First-principles data

tetragonal RbNaNpO4 [No. 107] was studied in DFT (r2SCAN), where its m*_DOS (electrons) equals 7.4 m_0, its NC (300 K) equals 5e+20 cm^-3, its energy separation to the next conduction band of the same spin equals 0.00 eV, its valence band DOS mass equals 42 m_0, its effective density of states in the valence band at 300 K equals 6.8e+21 cm^-3 and its energy offset ΔE to the next same-spin valence band equals 0.53 eV.
Within DFT (r2SCAN), Ba2LuNpO6 [Fm-3m] is found to have a m*_DOS (electrons) of 27 m_0, a NC (300 K) of 3.5e+21 cm^-3, an energy separation to the next conduction band of the same spin of 0.00 eV, an effective hole mass of 5.0 m_0, a valence band DOS mass of 5.0 m_0 and an effective density of states in the valence band at 300 K of 2.8e+20 cm^-3.
Ra2BiAt [R-3m] was studied in r²SCAN+rVV10, where its m*_DOS (electrons) equals 0.15 m_0, its NC (300 K) equals 1.4e+18 cm^-3, its energy separation to the next conduction band equals 1.50 eV, its effective hole mass equals 2.5 m_0, its valence band DOS mass equals 9.5 m_0 and its effective density of states in the valence band at 300 K equals 7.4e+20 cm^-3.
Within DFT (r2SCAN), monoclinic CuCrTiS4 [No. 8] is found to have a m*_DOS (electrons) of 1.4 m_0, a NC (300 K) of 3.9e+19 cm^-3, an energy separation to the next conduction band of the same spin of 0.15 eV, an effective hole mass of 0.57 m_0, a valence band DOS mass of 1.4 m_0 and an effective density of states in the valence band at 300 K of 4.2e+19 cm^-3.
Within r²SCAN+U, HfV2F8 [C2/m] is found to have a m*_DOS (electrons) of 3.9 m_0, a NC (300 K) of 1.9e+20 cm^-3, an energy separation to the next conduction band of the same spin of 0.41 eV, an effective hole mass of 7.3 m_0, a valence band DOS mass of 16 m_0 and an effective density of states in the valence band at 300 K of 1.5e+21 cm^-3.
Within r²SCAN+U, monoclinic BaNiFeF7 [No. 9] is found to have a m*_DOS (electrons) of 36 m_0, a NC (300 K) of 5.5e+21 cm^-3, an energy separation to the next conduction band of the same spin of 0.00 eV, a valence band DOS mass of 28 m_0, an effective density of states in the valence band at 300 K of 3.6e+21 cm^-3 and an energy offset ΔE to the next same-spin valence band of 0.00 eV.
orthorhombic RbGaGeSe3 [No. 63] was studied in r²SCAN+rVV10, where its m*_DOS (electrons) equals 0.53 m_0, its NC (300 K) equals 9.7e+18 cm^-3, its energy separation to the next conduction band equals 0.11 eV, its effective hole mass equals 0.33 m_0, its valence band DOS mass equals 0.64 m_0 and its effective density of states in the valence band at 300 K equals 1.3e+19 cm^-3.
trigonal K3Li2VF8 [No. 164] was studied in r²SCAN+U, where its m*_DOS (electrons) equals 10 m_0, its NC (300 K) equals 8.1e+20 cm^-3, its energy separation to the next conduction band of the same spin equals 2.31 eV, its exchange splitting between the conduction band minima of the two spin channels equals 1.25 eV, its effective hole mass equals 23 m_0 and its valence band DOS mass equals 16 m_0.
rhombohedral KLi6WO6 [No. 166] was studied in r²SCAN+U, where its m*_DOS (electrons) equals 14 m_0, its NC (300 K) equals 1.3e+21 cm^-3, its energy separation to the next conduction band of the same spin equals 0.00 eV, its exchange splitting between the conduction band minima of the two spin channels equals 0.43 eV, its effective hole mass equals 15 m_0 and its valence band DOS mass equals 16 m_0.
Within r²SCAN+U+rVV10, triclinic NaHg2MnCl8 [No. 2] is found to have a m*_DOS (electrons) of 3.2 m_0, a NC (300 K) of 1.4e+20 cm^-3, an energy separation to the next conduction band of the same spin of 1.52 eV, an exchange splitting between the conduction band minima of the two spin channels of 1.46 eV, an effective hole mass of 1.7 m_0 and a valence band DOS mass of 1.9 m_0.
Within DFT (r2SCAN), cubic NaLaOsH6 [No. 216] is found to have a m*_DOS (electrons) of 1.8 m_0, a NC (300 K) of 5.9e+19 cm^-3, an energy separation to the next conduction band of 1.03 eV, an effective hole mass of 5.6 m_0, a valence band DOS mass of 10 m_0 and an effective density of states in the valence band at 300 K of 7.9e+20 cm^-3.
Within r²SCAN+rVV10, K2MnTe2 [Ibam] is found to have a m*_DOS (electrons) of 5.1 m_0, a NC (300 K) of 2.9e+20 cm^-3, an energy separation to the next conduction band of the same spin of 0.00 eV, an effective hole mass of 4.5 m_0, a valence band DOS mass of 6.9 m_0 and an effective density of states in the valence band at 300 K of 4.6e+20 cm^-3.
Within DFT (r2SCAN), tetragonal SrCaTiO4 [No. 107] is found to have a m*_DOS (electrons) of 1.9 m_0, a NC (300 K) of 6.7e+19 cm^-3, an energy separation to the next conduction band of 0.76 eV, an effective hole mass of 1.6 m_0, a valence band DOS mass of 3.4 m_0 and an effective density of states in the valence band at 300 K of 1.6e+20 cm^-3.
Within r²SCAN+U+rVV10, cubic Na6FeBr2Cl6 [No. 225] is found to have a m*_DOS (electrons) of 17 m_0, a NC (300 K) of 1.7e+21 cm^-3, an energy separation to the next conduction band of the same spin of 0.20 eV, a valence band DOS mass of 19 m_0, an effective density of states in the valence band at 300 K of 2e+21 cm^-3 and an energy offset ΔE to the next same-spin valence band of 0.70 eV.
Within DFT (r2SCAN), tetragonal SrCaF4 [No. 141] is found to have a m*_DOS (electrons) of 0.55 m_0, a NC (300 K) of 1e+19 cm^-3, an energy separation to the next conduction band of 0.91 eV, an effective hole mass of 2.7 m_0, a valence band DOS mass of 7.3 m_0 and an effective density of states in the valence band at 300 K of 5e+20 cm^-3.
Within r²SCAN+rVV10, tetragonal KAlPo2 [No. 140] is found to have a m*_DOS (electrons) of 0.31 m_0, a NC (300 K) of 4.3e+18 cm^-3, an energy separation to the next conduction band of 1.54 eV, an effective hole mass of 0.59 m_0, a valence band DOS mass of 1.8 m_0 and an effective density of states in the valence band at 300 K of 5.9e+19 cm^-3.
trigonal TlPbYCl6 [No. 163] was studied in r²SCAN+rVV10, where its m*_DOS (electrons) equals 1.8 m_0, its NC (300 K) equals 6.2e+19 cm^-3, its energy separation to the next conduction band equals 0.00 eV, its effective hole mass equals 1.3 m_0, its valence band DOS mass equals 1.3 m_0 and its effective density of states in the valence band at 300 K equals 3.9e+19 cm^-3.
monoclinic BiAlTe3 [No. 11] was studied in r²SCAN+rVV10, where its m*_DOS (electrons) equals 0.57 m_0, its NC (300 K) equals 1.1e+19 cm^-3, its energy separation to the next conduction band equals 0.58 eV, its effective hole mass equals 0.67 m_0, its valence band DOS mass equals 1.5 m_0 and its effective density of states in the valence band at 300 K equals 4.5e+19 cm^-3.
Within r²SCAN+U, cubic Tl2CdNiF6 [No. 225] is found to have a m*_DOS (electrons) of 0.67 m_0, a NC (300 K) of 1.4e+19 cm^-3, an energy separation to the next conduction band of the same spin of 0.29 eV, an effective hole mass of 2.7 m_0, a valence band DOS mass of 6.4 m_0 and an effective density of states in the valence band at 300 K of 4.1e+20 cm^-3.
orthorhombic PbAl2Se2S2 [No. 66] was studied in r²SCAN+rVV10, where its m*_DOS (electrons) equals 0.87 m_0, its NC (300 K) equals 2e+19 cm^-3, its energy separation to the next conduction band equals 0.21 eV, its effective hole mass equals 0.73 m_0, its valence band DOS mass equals 1.1 m_0 and its effective density of states in the valence band at 300 K equals 2.8e+19 cm^-3.
Within r²SCAN+rVV10, monoclinic C3H9NOSi [No. 14] is found to have a m*_DOS (electrons) of 4.3 m_0, a NC (300 K) of 2.2e+20 cm^-3, an energy separation to the next conduction band of 0.00 eV, an effective hole mass of 7.3 m_0, a valence band DOS mass of 9.9 m_0 and an effective density of states in the valence band at 300 K of 7.8e+20 cm^-3.
orthorhombic K2TlTaO4 [No. 42] was studied in DFT (r2SCAN), where its m*_DOS (electrons) equals 2.6 m_0, its NC (300 K) equals 1e+20 cm^-3, its energy separation to the next conduction band equals 1.06 eV, its effective hole mass equals 2.8 m_0, its valence band DOS mass equals 3.0 m_0 and its effective density of states in the valence band at 300 K equals 1.3e+20 cm^-3.
NaCuIn2Te4 [I-4] was studied in r²SCAN+rVV10, where its m*_DOS (electrons) equals 0.11 m_0, its NC (300 K) equals 9.4e+17 cm^-3, its energy separation to the next conduction band equals 1.35 eV, its effective hole mass equals 0.86 m_0, its valence band DOS mass equals 1.3 m_0 and its effective density of states in the valence band at 300 K equals 3.9e+19 cm^-3.
trigonal Cs3Mg2CdCl9 [No. 164] was studied in r²SCAN+rVV10, where its m*_DOS (electrons) equals 0.39 m_0, its NC (300 K) equals 6.2e+18 cm^-3, its energy separation to the next conduction band equals 2.67 eV, its effective hole mass equals 2.1 m_0, its valence band DOS mass equals 7.6 m_0 and its effective density of states in the valence band at 300 K equals 5.2e+20 cm^-3.
Within r²SCAN+U+rVV10, Cs3MnI5 [I4/mcm] is found to have a m*_DOS (electrons) of 3.1 m_0, a NC (300 K) of 1.4e+20 cm^-3, an energy separation to the next conduction band of the same spin of 0.02 eV, an exchange splitting between the conduction band minima of the two spin channels of 0.40 eV, an effective hole mass of 3.5 m_0 and a valence band DOS mass of 2.9 m_0.
orthorhombic Mg2VO3 [No. 71] was studied in r²SCAN+U, where its m*_DOS (electrons) equals 0.39 m_0, its NC (300 K) equals 6e+18 cm^-3, its energy separation to the next conduction band of the same spin equals 1.05 eV, its effective hole mass equals 7.3 m_0, its valence band DOS mass equals 9.8 m_0 and its effective density of states in the valence band at 300 K equals 7.8e+20 cm^-3.
Within DFT (r2SCAN), tetragonal Cs2AgSrF6 [No. 139] is found to have a m*_DOS (electrons) of 28 m_0, a NC (300 K) of 3.7e+21 cm^-3, an energy separation to the next conduction band of the same spin of 4.17 eV, an effective hole mass of 14 m_0, a valence band DOS mass of 15 m_0 and an effective density of states in the valence band at 300 K of 1.5e+21 cm^-3.
Within r²SCAN+rVV10, hexagonal WSe2 [No. 187] is found to have a m*_DOS (electrons) of 1.9 m_0, a NC (300 K) of 6.3e+19 cm^-3, an energy separation to the next conduction band of 0.04 eV, an effective hole mass of 1.0 m_0, a valence band DOS mass of 0.89 m_0 and an effective density of states in the valence band at 300 K of 2.1e+19 cm^-3. Measurements on WSe2 (1H monolayer, P63/mmc) find a hole mass of 0.4 m_e (monolayer, doped, scanning SET compressibility).